Compound  Space group  System  Functional  Remark  Result  experimental value
Nb5W2  I4/mmm  -  PET-OMat-S (machine-learned potential)  without LO-TO splitting  highest-frequency Γ mode without LO–TO splitting 232 cm⁻¹  -
Ag3LiO2  Pn-3m  -  r²SCAN  -  V/N 14 Å^3/atom  Ag3LiO2 (Ibam): volume = 14.10 Å³/atom (diffraction)
MoY3B7  Cmcm  -  r²SCAN  -  modulus of rigidity (G) 151 GPa; Young modulus 350 GPa; Poisson's ratio (μ) 0.16; mass per unit volume 5.52 g/cm^3; K 172 GPa; universal anisotropy index A^U 0.13  -
Sn2AuSe  R-3m  -  r2SCAN+rVV10  metallic, and in good metals electrons carry most of the heat  Pugh's ratio B/G 3.01; longitudinal acoustic velocity 3.32 km/s; transverse sound velocity 1.59 km/s; mean acoustic wave velocity 1.79 km/s; Θ_D 185 K; minimum lattice thermal conductivity 0.44 W/mK  -
CsGaCdCl6  P312  -  evGW0@r2SCAN  -  theoretical smallest direct gap 6.872 eV  -
KCo2PdCl8  P-1  -  HSE  -  theoretical smallest direct gap 1.45 eV  -
RuBa3N3  P6_3/m  -  r²SCAN  -  electric field gradient V_zz at Ba 10.8 ×10²¹ V/m²; Ba-site field-gradient asymmetry parameter 0.05; Ba NQCC (absolute value) 61.8 MHz; highest zero-field quadrupole resonance frequency of the Ba nuclei 30.9 MHz; electric field gradient V_zz at Ru 2.78 ×10²¹ V/m²; Ru-site field-gradient asymmetry parameter 0.00  -
Sn2HgMgAs4  I-4  -  r2SCAN+rVV10  -  ΔE_hull 13 meV per atom; atomization energy per atom 2.93 eV per atom; mass per unit volume 5.71 g/cm^3; heat of formation with spin-orbit effects included -0.222 eV per atom  -
AgInSeS  I212121  -  r²SCAN  -  lowest formation energy of an A_B + B_A antisite defect pair 1.10 eV  -
Y5PTe5  C2/m  -  r2SCAN+rVV10  -  g(E_F) 0.35 per eV per atom  -
(101)-oriented RuZrBa3O7 surface  I4mm  O-terminated, with Ba, O and ZrO beneath  r²SCAN  -  electron work function 3.1 eV  -
SrMg2As2  P-3m1  -  r2SCAN+rVV10 shifted to the HSE06 gap  -  refractive index in the long-wavelength limit 2.76; ε_inf 7.62; index of refraction at 589 nm 3.13; long-wavelength birefringence 0.041; birefringence at 589 nm 0.065; lowest photon energy with direct absorption coefficient α_dir ≥ 1 μm⁻¹ 2.43 eV  -